DFT results

[r²SCAN] fcc Pd(100) surface: work function = 5.05 eV; vs experimental value: work function = 5.48 eV ((100) face, from a review of measurements)
[r2SCAN+rVV10] As4GeHg2Si(101) surface in I-4, top layer As, then Ge: work function = 5.29 eV
[r²SCAN] BRu3(01-12) surface in R-3c: work function = 4.39 eV
[r²SCAN] ZrNi2Be3 in Cmmm, (041) surface, no spin: work function = 4.19 eV
[r²SCAN] Pt2NiGe in Fmmm, (010) surface, ending in half a plane of Pt over Ni: work function = 5.12 eV
[HISS] AgCu2Sb2Sr(10-10) surface in P-3m1, 15.2 Å thick (remark: doubtful): work function = 4.70 eV
[r²SCAN] COZr4(001) surface in P2/m, top layer O, then Zr: work function = 3.52 eV
[r²SCAN] AlHfPt(0001) surface in P-62c, top layer Hf3Pt, then Pt: work function = 3.83 eV
[r²SCAN] Fe3Si(110) surface in I-42m: work function = 4.54 eV
[r²SCAN] L12 Mn3Rh(110) surface in Pm-3m, top layer half a plane of MnRh, then 2 Mn: work function = 4.02 eV
[r²SCAN] ScV2Al20 in Fd-3m, (100) surface, ending in 4 Al over Al: work function = 4.32 eV
[r²SCAN] GaTb(110) surface in Cmcm, top layer Tb, then Ga: work function = 2.32 eV